Cd0.4375Mg0.5625S0.4375Se0.5625/Ga0.3125In0.6875As, pseudomorphic on Cd0.125Mg0.875Se(110) by HSE06 with spin–orbit coupling -> band offset VBM(first layer) − VBM(second layer) -1.528 eV, calculated band gap of the first layer 2.645 eV, calculated band gap of the second layer 0.445 eV
hexagonal MnNiGa (space group #194) by r²SCAN -> volume dependence of the magnetic moment, ∂ln m/∂ln V 0.38, bulk modulus 139 GPa; vs measured: bulk modulus = 93.7 GPa (hexagonal, low-pressure, 300 K, synchrotron powder XRD in diamond anvil cell)
Cu2GaAlS2Se2 (space group #5) by MACE-MPA-0 (machine-learned potential) (remark: without LO-TO splitting) -> highest optical phonon frequency at Γ 383 cm⁻¹
Mg-Hg-Rh-Ni compound Mg2Hg2RhNi (space group #5) by GGA-PBEsol -> cell volume per atom 19.1 Å3/atom
anti-CdI2-type Ag2F by anisotropic Eliashberg theory in r2SCAN -> superconducting transition temperature from anisotropic Eliashberg theory in r2SCAN, including any correction for spin-orbit coupling 0.0 K
Sr2MgAu3Sn4 (space group P-4m2) by r²SCAN -> E_f -0.59 eV atom⁻¹
ScCr2VO6 (scandium chromium vanadium oxide) (space group #146) by r2SCAN+U -> E_f -2.77 eV atom⁻¹
WOI2Br2 (space group C2/m) by r2SCAN+rVV10 -> compression modulus 30 GPa